The electron affinity of ytterbium (Yb) is not positive, as its atom forms no stable anion.

For oxygen (O), the electron affinity is 1.46 eV.

What is the electron affinity of chlorine (Cl)? It is 3.61 eV.

What is the electron affinity of chromium (Cr)? It is 0.68 eV.